DFT results

Cu2Th2O7 [Fd-3m], double counting: following, kelvin: 600 | r²SCAN+DMFT at 600 K, paramagnetic | paramagnet's gap by DMFT: 0.0 eV | mass enhancement by DMFT: 1.49 | electronic heat capacity coefficient γ by DMFT, per formula unit: 15.4 mJ/(mol K²) | paramagnet's largest lasting local moment along one axis by DMFT: 0.23 μB | largest instantaneous local moment along one axis by DMFT: 0.95 μB
ScCo2Al [Fm-3m], double counting: fixed, bands: r2scan, kelvin: 600 | r²SCAN+DMFT at 600 K with a fixed double counting, paramagnetic | paramagnet's gap by DMFT: 0.0 eV | mass enhancement by DMFT: 1.20 | electronic heat capacity coefficient γ by DMFT, per formula unit: 1.2 mJ/(mol K²) | paramagnet's largest lasting local moment along one axis by DMFT: 0.04 μB | largest instantaneous local moment along one axis by DMFT: 1.34 μB
Ta4Nb2MnFe6H3 [R32], double counting: fixed, bands: r2scan, kelvin: 600 | r²SCAN+DMFT at 600 K with a fixed double counting, paramagnetic | paramagnet's gap by DMFT: 0.0 eV | paramagnet's largest lasting local moment along one axis by DMFT: 0.81 μB
Ni3Zn22 [C2/m] | r²SCAN+DMFT at 600 K with a fixed double counting, paramagnetic | paramagnet's gap by DMFT: 0.0 eV | mass enhancement by DMFT: 1.04 | electronic heat capacity coefficient γ by DMFT, per formula unit: 12.1 mJ/(mol K²) | largest instantaneous local moment along one axis by DMFT: 0.85 μB | paramagnet's largest lasting local moment along one axis by DMFT: 0.03 μB
Mn2FeGe3 [Cmmm] | PBEsol+DMFT at 600 K with a fixed double counting, paramagnetic | paramagnet's gap by DMFT: 0.0 eV | largest instantaneous local moment along one axis by DMFT: 2.62 μB | lasting local moment by DMFT: 1.99 μB
MgMn4AlB4 [Pmmm], double counting: fixed, bands: pbesol, kelvin: 600 | PBEsol+DMFT at 600 K with a fixed double counting, paramagnetic | paramagnet's gap by DMFT: 0.0 eV | mass enhancement by DMFT: 2.31 | electronic heat capacity coefficient γ by DMFT, per formula unit: 65.2 mJ/(mol K²) | paramagnet's largest lasting local moment along one axis by DMFT: 1.13 μB | largest instantaneous local moment along one axis by DMFT: 2.24 μB
LiFe3Al4 [I4/mmm], double counting: fixed, bands: r2scan, kelvin: 600 | r²SCAN+DMFT at 600 K with a fixed double counting, paramagnetic | paramagnet's gap by DMFT: 0.0 eV | mass enhancement by DMFT: 1.46 | electronic heat capacity coefficient γ by DMFT, per formula unit: 13.8 mJ/(mol K²) | paramagnet's largest lasting local moment along one axis by DMFT: 0.37 μB | largest instantaneous local moment along one axis by DMFT: 1.63 μB
iron monoaluminide [P4/mmm] | PBEsol+DMFT at 600 K with a fixed double counting, paramagnetic | paramagnet's gap by DMFT: 0.0 eV | mass enhancement by DMFT: 2.23 | electronic heat capacity coefficient γ by DMFT, per formula unit: 16.0 mJ/(mol K²) | largest instantaneous local moment along one axis by DMFT: 1.88 μB | lasting local moment by DMFT: 0.92 μB; vs observed: FeAl (Pm-3m): band gap 0 eV (metallic, no gap)
KNa2Sc2TiSe6 [C2/m] | PBEsol+DMFT at 600 K with a fixed double counting, paramagnetic | paramagnet's gap by DMFT: 0.0 eV | largest instantaneous local moment along one axis by DMFT: 1.54 μB | paramagnet's largest lasting local moment along one axis by DMFT: 1.02 μB
TiTa2C2 [C2/c] | r²SCAN+DMFT at 600 K with a fixed double counting, paramagnetic | paramagnet's gap by DMFT: 0.0 eV | mass enhancement by DMFT: 1.05 | electronic heat capacity coefficient γ by DMFT, per formula unit: 6.2 mJ/(mol K²) | instantaneous local moment by DMFT: 1.522 μB
VPd2 [Pnma], double counting: fixed, bands: pbesol, kelvin: 600 | PBEsol+DMFT at 600 K with a fixed double counting, paramagnetic | paramagnet's gap by DMFT: 0.0 eV | mass enhancement by DMFT: 2.40 | electronic heat capacity coefficient γ by DMFT, per formula unit: 23.5 mJ/(mol K²) | paramagnet's largest lasting local moment along one axis by DMFT: 1.50 μB | largest instantaneous local moment along one axis by DMFT: 2.39 μB
VCrRh2 [I4/mmm], double counting: fixed, bands: r2scan, kelvin: 600 | r²SCAN+DMFT at 600 K with a fixed double counting, paramagnetic | paramagnet's gap by DMFT: 0.0 eV | paramagnet's largest lasting local moment along one axis by DMFT: 1.29 μB | largest instantaneous local moment along one axis by DMFT: 2.44 μB